Calculated properties

Task: estimate the PBE result for ScMgCu4 (F-43m).
Answer: computed band gap E_g 0.00 eV

Task: estimate the HSE06 result for Ba2SnTeS2 (Cm).
Answer: computed band gap E_g 1.00 eV

Task: estimate the r2SCAN result for KNaPtC2 (P63mc).
Answer: computed band gap E_g 0.82 eV

Task: estimate the r2SCAN result for Y2Ni2Hg (Cmmm).
Answer: computed band gap E_g 0.00 eV

Task: estimate the GW (G0W0@r2SCAN) result for KNaCaSn (F-43m) (start: r²SCAN).
Answer: computed band gap E_g 1.40 eV

Q: What does HSE06 give for the (11-20) surface of B2NP (R3m) (8.7 Å film)?
A: The computed band gap E_g is 1.21 eV.

Task: estimate the HSE06 result for AgAuS2 (P21/c).
Answer: computed band gap E_g 0.52 eV

Q: What does r2SCAN give for TiCrH4 (P4/mmm)?
A: The computed band gap E_g is 0.00 eV.

Task: estimate the PBEsol result for Li5Sc6Mg2Al5 (P4/mmm).
Answer: computed band gap E_g 0.00 eV

Q: What does PBE give for AcRh2Zn2 (I4/mmm)?
A: The computed band gap E_g is 0.00 eV.

Measurements on Cs2PtI6 (Fm-3m) find an optical gap of 1.3 eV (powder, UV-vis-NIR with integrating sphere).
Task: estimate the PBEsol+SOC result for Cs2PtI6 (Fm-3m).
Answer: computed band gap E_g 0.37 eV

Q: What does HSE06 give for Cs2ScInBr6 (Fm-3m)?
A: The computed band gap E_g is 3.02 eV.

Q: What does HSE06 give for PdZr2S4 (Pm)?
A: The computed band gap E_g is 0.85 eV.

Task: estimate the r2SCAN+rVV10 result for NaBP2O7 (P-1).
Answer: computed band gap E_g 6.66 eV

As measured, SiC (beta, F-43m) at ambient pressure has a band gap of 2.4 eV.
Task: estimate the GW (G0W0@PBE) result for zinc-blende SiC (at 5 GPa).
Answer: computed band gap E_g 2.21 eV

Task: estimate the HSE06@PBE result for cristobalite-type BPO4 (I-4) (+1.5% biaxial strain in the (110) plane, other dimensions held).
Answer: computed band gap E_g 9.40 eV

Q: What does HSE06 give for ordered Mg0.5Zn0.5S (Pna21)?
A: The computed band gap E_g is 4.03 eV.

Task: estimate the HSE06 result for SrZn2OS2 (Pmn21).
Answer: computed band gap E_g 3.51 eV

Task: estimate the HSE06 result for Li2HfN2 (R-3m).
Answer: computed band gap E_g 2.34 eV

Q: What does r2SCAN give for ScMgPd2 (Fm-3m)?
A: The computed band gap E_g is 0.00 eV.

Q: What does HSE06 give for LiLa2TaO6 (R-3)?
A: The computed band gap E_g is 5.78 eV.

Q: What does HSE06 give for MgReH9 (R3)?
A: The computed band gap E_g is 6.02 eV.

Task: estimate the vdW-DF-cx result for MnFeNi (Imm2) (-2.4% biaxial strain in the (001) plane) (remark: doubtful).
Answer: computed band gap E_g 0.00 eV

Task: estimate the PBE+D3(BJ) result for CuAuClI (Pmm2) (on the lattice of NaAuClI).
Answer: computed band gap E_g 0.22 eV